Simulation summary

HSE06 predicts that cobalt metaborate (C2/c) has an ion-clamped dielectric constant of 3.36, a n of 1.83, a n$_{max}$ − n$_{min}$ of 0.029, a below-bandgap Fresnel reflectance of 0.086 and an electronic part of the polarisability (α$_{el}$) of 5.80 Å³ per formula unit.

HSE06 predicts that sederholmite (nickel(II) selenide) has an ion-clamped dielectric constant of 13.2, a n of 3.64, a n$_{max}$ − n$_{min}$ of 0.038, a below-bandgap Fresnel reflectance of 0.324 and an electronic part of the polarisability (α$_{el}$) of 6.19 Å³ per formula unit.

r2SCAN and r2SCAN+rVV10 gives MgAl$_{2}$Se$_{4}$ (R$\bar{3}$m) an ion-clamped dielectric constant of 5.24, an ionic contribution to the dielectric constant of 2.91, a n of 2.29, a n$_{max}$ − n$_{min}$ of 0.057, a below-bandgap Fresnel reflectance of 0.154 and an electronic part of the polarisability (α$_{el}$) of 23.5 Å³ per formula unit.

r2SCAN and r2SCAN+rVV10 gives Y$_{2}$SeS$_{2}$ (Immm) an ion-clamped dielectric constant of 5.68, an ionic contribution to the dielectric constant of 7.41, a n of 2.38, a n$_{max}$ − n$_{min}$ of 0.134, a below-bandgap Fresnel reflectance of 0.167 and an electronic part of the polarisability (α$_{el}$) of 19.8 Å³ per formula unit.

HSE06 gives silver tungsten sulfide (P$\bar{4}$2m) an ion-clamped dielectric constant of 4.67, a n of 2.16, a n$_{max}$ − n$_{min}$ of 0.205, a below-bandgap Fresnel reflectance of 0.135 and an electronic part of the polarisability (α$_{el}$) of 23.8 Å³ per formula unit.

HSE06 predicts that Ge$_{3}$SeS$_{2}$ (P2$_{1}$/m) has an ion-clamped dielectric constant of 12.0, a n of 3.46, a n$_{max}$ − n$_{min}$ of 0.435, a below-bandgap Fresnel reflectance of 0.304 and an electronic part of the polarisability (α$_{el}$) of 24.4 Å³ per formula unit.

r2SCAN and HSE06 gives CaTiIrO$_{6}$ (P$\bar{3}$1c) (remark: has imaginary modes) an ion-clamped dielectric constant of 5.77, a n of 2.40, a n$_{max}$ − n$_{min}$ of 0.690, a below-bandgap Fresnel reflectance of 0.170, an electronic part of the polarisability (α$_{el}$) of 16.7 Å³ per formula unit and a frequency of the highest polar LO mode of 735 cm-1.

HSE06 gives CaMg$_{2}$MnS$_{4}$ (I4/mmm) an ion-clamped dielectric constant of 5.32, a n of 2.31, a n$_{max}$ − n$_{min}$ of 0.022, a below-bandgap Fresnel reflectance of 0.156 and an electronic part of the polarisability (α$_{el}$) of 21.5 Å³ per formula unit.

HSE06 predicts that TbAgTe2 (P-421m) has an ion-clamped dielectric constant of 9.28, a n of 3.05, a n$_{max}$ − n$_{min}$ of 0.130, a below-bandgap Fresnel reflectance of 0.256 and an electronic part of the polarisability (α$_{el}$) of 20.5 Å³ per formula unit.

r2SCAN predicts that RbBS$_{3}$ (P2$_{1}$/c) has an ion-clamped dielectric constant of 3.72, an ionic contribution to the dielectric constant of 3.33, a n of 1.93, a n$_{max}$ − n$_{min}$ of 0.333, a below-bandgap Fresnel reflectance of 0.101 and an electronic part of the polarisability (α$_{el}$) of 13.6 Å³ per formula unit.

r2SCAN+U and HSE06 predicts that K2UF6 (P-62m) has an ion-clamped dielectric constant of 2.28, an ionic contribution to the dielectric constant of 6.16, a n of 1.51, a n$_{max}$ − n$_{min}$ of 0.054, a below-bandgap Fresnel reflectance of 0.041 and an electronic part of the polarisability (α$_{el}$) of 9.87 Å³ per formula unit. As measured, K2UF6 (phase not stated) has a refractive index of 1.484 (at 589 nm, middle principal value).

HSE06 predicts that petedunnite (CaZnSi$_{2}$O$_{6}$) has an ion-clamped dielectric constant of 2.95, a n of 1.72, a n$_{max}$ − n$_{min}$ of 0.035, a below-bandgap Fresnel reflectance of 0.070 and an electronic part of the polarisability (α$_{el}$) of 10.4 Å³ per formula unit. Experimentally, it has a refractive index of 1.72 (powder, at 589 nm, middle principal value, optical microscopy).

r2SCAN+rVV10 and HSE06 gives C2H12F6N2O6P2U2 (P-1) an ion-clamped dielectric constant of 2.67, an ionic contribution to the dielectric constant of 5.99, a n of 1.64, a n$_{max}$ − n$_{min}$ of 0.077, a below-bandgap Fresnel reflectance of 0.058 and an electronic part of the polarisability (α$_{el}$) of 26.8 Å³ per formula unit.

HSE06 gives TlAlSiO$_{4}$ (Pnma) an ion-clamped dielectric constant of 3.02, a n of 1.74, a n$_{max}$ − n$_{min}$ of 0.031, a below-bandgap Fresnel reflectance of 0.073 and an electronic part of the polarisability (α$_{el}$) of 10.1 Å³ per formula unit. Measurements on TlAlSiO4 (phase not stated) find a refractive index of 1.755 (at 589 nm, least principal value).

HSE06 predicts that K$_{3}$FeO$_{3}$ (C2/m) has an ion-clamped dielectric constant of 2.86, a n of 1.69, a n$_{max}$ − n$_{min}$ of 0.145, a below-bandgap Fresnel reflectance of 0.066 and an electronic part of the polarisability (α$_{el}$) of 11.4 Å³ per formula unit.

HSE06, on the structure from r2SCAN predicts that α-gadolinium molybdate has an ion-clamped dielectric constant of 3.88.